Computed values

Crystal	Symmetry	Case	Functional	Remark	Result	experiment
rhombohedral LaFeO3	R-3c	-1.2% biaxial strain in the (0001) plane	r²SCAN+rVV10	-	volume 11.8 Å³ per atom	unstrained LaFeO3 (Pnma): volume 12.10 Å³/atom (50 K, diffraction)
Zr2TiO6	P42/mnm	holes	HSE06 + SOC	-	highest power factor over relaxation time (300 K) 5.7 ×10¹⁰ W/(m K² s); highest power factor over relaxation time (600 K) 15 ×10¹⁰ W/(m K² s); highest power factor over relaxation time (900 K) 26 ×10¹⁰ W/(m K² s)	-
Au3Ag	Pmm2	-	HISS	-	computed band gap 0.00 eV	-
HoVO3	Pnma	at 300 K	r²SCAN+U	-	median free path (heat carriers) 56 nm; median speed (heat carriers) 2.9 km/s; median lifetime (heat carriers) 17 ps	-
SrTiIrO6	P312	at 600 K	r²SCAN	-	median free path (heat carriers) 7.9 nm; median speed (heat carriers) 2.4 km/s; median lifetime (heat carriers) 3.2 ps	-
NbZr4TiN6	P4mm	-	PBEsol	-	lowest optical phonon at the zone centre (negative if imaginary) 93.96 cm⁻¹	-
CuAgGa4As2Te4	C222	-	PET-OMat-S (machine-learned potential)	-	bulk modulus 48 GPa	-
Sc2PdZn	P4/mmm	-	PBEsol+DMFT	-	largest lasting moment of a d shell in the paramagnet 0.000 μB; largest instantaneous moment of a d shell 0.746 μB; mass enhancement of the quasiparticles 1.003	-
Ba2SrO3	Immm	electrons in the conduction band	r²SCAN + SOC	-	Seebeck coefficient at 600 K (doping 1e+18 per cm³) -589 μV/K; Seebeck coefficient at 600 K (doping 1e+19 per cm³) -392 μV/K; Seebeck coefficient at 600 K (doping 1e+20 per cm³) -210 μV/K; Seebeck coefficient at 600 K (doping 1e+21 per cm³) -68 μV/K	-
cubic SnO2	Pa-3	(111) face, 3 O termination above Sn4O2, from the bulk band edges	r²SCAN	-	surface ionization energy 8.41 eV	SnO2 (P42/mnm): surface ionisation energy 7.9 eV
melt-quenched amorphous SiC4 (ρ = 3.013 g/cm³)	-	-	r²SCAN+rVV10	a learned potential made the glass	harmonic heat capacity (500 K) 1.11 J/(g K); harmonic heat capacity (600 K) 1.23 J/(g K)	-
Cu2CdO4	I41/a	-	r²SCAN	-	density 6.75 g/cm³; energy above competing phases -60 meV/atom; cohesive energy 3.73 eV/atom	-
BaMg(SeO4)2	R-3	p-type transport	HSE06 + SOC	The holes are so heavy that they may hop rather than move in bands, which the calculation assumes	highest power factor over relaxation time (300 K) 12 ×10¹⁰ W/(m K² s); highest power factor over relaxation time (600 K) 18 ×10¹⁰ W/(m K² s); highest power factor over relaxation time (900 K) 18 ×10¹⁰ W/(m K² s)	-
CsHg2UI6	R-3	-	HSE06	-	computed band gap 1.69 eV	-
UMoO5	Pcca	-	r²SCAN+U	-	computed band gap 1.58 eV	-
Ti2Bi	I4/mmm	-	r²SCAN	-	states at Fermi level with spin-orbit coupling 0.58 per eV per atom	-
AuCrO2	P63/mmc	-	PBEsol	not the ground state	lowest optical phonon at the zone centre (negative if imaginary) 56.32 cm⁻¹	-
SrNiRhAs2	P4/nmm	-	r²SCAN	-	resistivity times mean free path along worst axis 34.6 ×10⁻¹⁶ Ω m²	-
MgZn7Se8	F-43m	Mg migration by the interstitial mechanism, charge: 2, path: the easiest	HSE06 on a learned potential's paths	-	migration barrier 0.82 eV	-
MoCr4In	F-43m	-	PBEsol+DMFT	-	largest lasting moment of a d shell in the paramagnet 0.196 μB; largest instantaneous moment of a d shell 1.984 μB; mass enhancement of the quasiparticles 1.272	-
FeNiSe4	C2/m	nanosheet, 1 layer	rVV10	-	cleavage energy 0.59 J/m²	-
K2CeScTe4	P2/m	-	r²SCAN+rVV10	-	field gradient Vzz (Sc) 0.46 ×10²¹ V/m²; field gradient's asymmetry (Sc) 0.72; quadrupole coupling size (Sc) 2.43 MHz; highest NQR line (Sc) 0.492 MHz	-
Tl2AlF5	Cmcm	-	r²SCAN	-	highest polar longitudinal frequency 652 cm-1	-
AuS	C2/m	at 600 K	r²SCAN+rVV10	-	frequency below which heat is carried in 100 nm grains (50%) 63 cm-1; frequency below which heat is carried in 100 nm grains (90%) 130 cm-1	-
GeRuSe	Pmn21	-	r²SCAN	signs depend on the cell's orientation	electrons' part of the Pockels coefficient (r33) 2.93 pm/V; electrons' part of the Pockels coefficient (r51) 0.93 pm/V; electrons' part of the Pockels coefficient (r13) 1.24 pm/V; electrons' part of the Pockels coefficient (r42) -0.14 pm/V; electrons' part of the Pockels coefficient (r23) -0.15 pm/V	-
CdZn3Se4	P-4m2	Cd on Zn's site, site 2f at 0.5 0.5 0.26, in the growth that favours it most	r²SCAN+rVV10 with HSE06 band edges	-	formation energy with Fermi level at valence band top (charge 0) 0.08 eV	-
Ba2In5P5	Pnma	(001) face, InP termination above In and P, from the bulk band edges	HSE06	-	surface electron affinity 3.50 eV	-
MoNi2Pd6	C2/m	-	r²SCAN	-	states at the Fermi level per eV per atom of its element (Mo 4d) 1.22; states at the Fermi level per eV per atom of its element (Ni 3d) 1.32; states at the Fermi level per eV per atom of its element (Pd 4d) 0.75	-
Sc3VO6	R-3	(10-11) face, half a plane of V termination above O, from the bulk band edges	HSE06	-	surface ionization energy 5.35 eV	-
Mg2Rh2In3	C2/m	-	r²SCAN	-	bulk modulus 82 GPa	-
C2H4Cl2Pt	P-1	-	r²SCAN+rVV10	-	electrons per atom (filled shells, Pt 5d) 8.4; band centre from the valence band top (filled shells, Pt 5d) -2.09 eV; electrons per atom (filled shells, C 2p) 3.2; electrons per atom (filled shells, H 1s) 0.7; band centre from the valence band top (filled shells, H 1s) -5.83 eV; electrons per atom (filled shells, Cl 3p) 5.4	-
NiCu2In4	R-3m	+1% biaxial strain in the (0001) plane	r²SCAN	-	volume 19.4 Å³ per atom	-